Calculations on the Fe5SiB2 (001) surface (I4/mcm) with DFT-r2SCAN (remark: on (001), next to Fe) yield an energy of dissociatively adsorbed H2 with adjacent fragments, using the r²SCAN functional of -0.70 eV.
Calculations on Ca9Ge2S8 (P2) with DFT-r2SCAN yield a mean atomic volume of 24.5 Å3/atom.
With DFT-r2SCAN, we obtain for NaTaN2 (I-42d) a direction-averaged lattice contribution to the thermal conductivity at 300 K of 9.053 W/m-K, a κL perpendicular to c at 300 K of 8.114 W/m-K, a lattice thermal conductivity parallel to c (300 K) of 10.93 W/m-K and an isotropic average of the lattice thermal conductivity tensor at 300 K in the absence of isotopic disorder of 9.058 W/m-K.
With DFT-r2SCAN, we obtain for dicopper antimonide (P6_3/mmc) a ρλ figure of merit for c-axis transport of 8.780 10⁻¹⁶ Ω m².
Calculations on ordered Ta0.5Nb0.5Ir3 (P4/mmm) with DFT-r2SCAN yield a Ta 5d projected DOS at the Fermi level (states/eV per Ta atom) of 0.11, a Nb 4d projected DOS at the Fermi level (states/eV per Nb atom) of 0.14 and an Ir 5d projected DOS at the Fermi level (states/eV per Ir atom) of 0.30.
Calculations on RuSi4P4 (P1) with DFT-r2SCAN yield a highest thickness-shear piezoelectric coupling K² of 0.2 %, a maximum clamped-film piezoelectric constant e31,f of 0.22 C m⁻² and an energy harvesting figure of merit in the optimum orientation of 0.3 GPa.
With DFT-r2SCAN, we obtain for V2PdC (P6_3/mmc) a real part of the dielectric function at 633 nm of -7.8 and an imaginary relative permittivity (2nk) at 633 nm of 29.
With r²SCAN+rVV10, we obtain for Ba4NTe2 (I4/mmm) a plasma frequency ωp of 2.37 eV, a Fermi-surface rms average of vF of 4.00 ×10⁵ m/s, a ρλ of 36.9 ×10⁻¹⁶ Ω m², a plasma frequency along the direction where it is lowest of 1.45 eV, a largest principal value of ωp of 2.71 eV and a figure of merit ρλ along the optimal transport axis of 28.5 ×10⁻¹⁶ Ω m².
Calculations on aluminum tantalate (C2/m) with DFT-r2SCAN yield a heat of formation of -3.20 eV per atom.
With DFT-r2SCAN, we obtain for Ru6Al5As (Immm) a modulus of rigidity (G) of 120 GPa, an elastic modulus (E) of 307 GPa, a Poisson's coefficient ν of 0.27, a density of 8.51 g/cm^3, a bulk modulus under hydrostatic loading of 226 GPa and a Ranganathan–Ostoja-Starzewski anisotropy index of 0.00.
Calculations on the TiTa2Mo (010) surface (Immm) (film thickness 4.6 Å) with DFT-PBEsol yield a work function Φ of 4.58 eV.
Calculations on Ba2CaYTe4 (P2/m) with r²SCAN+rVV10 yield a Ba 5d projected DOS at the Fermi level (states/eV per Ba atom) of 0.45, a Ca 3d projected DOS at the Fermi level (states/eV per Ca atom) of 0.18, an Y 4d projected DOS at the Fermi level (states/eV per Y atom) of 0.89, a Te 5s projected DOS at the Fermi level (states/eV per Te atom) of 0.002 and a Te 5p projected DOS at the Fermi level (states/eV per Te atom) of 0.038.
Calculations on Sc3Pt2Ga (P4/mmm) with DFT-r2SCAN yield a Sc 3d projected DOS at the Fermi level (states/eV per Sc atom) of 0.50, a Pt 5d projected DOS at the Fermi level (states/eV per Pt atom) of 0.23, a Ga 4s projected DOS at the Fermi level (states/eV per Ga atom) of 0.042 and a Ga 4p projected DOS at the Fermi level (states/eV per Ga atom) of 0.25.
With DFT (LDA), we obtain for ZnTiTeO6 (P312) a calculated energy gap of 2.00 eV.
Calculations on Sc3Rh2Au2 (I4/mmm) with DFT-r2SCAN yield a heat of formation of -0.92 eV per atom.
With DFT-HSE06, we obtain for chalcopyrite cadmium tin phosphide a calculated lowest direct bandgap of 1.14 eV. As measured, it has a band gap of 1.17 eV.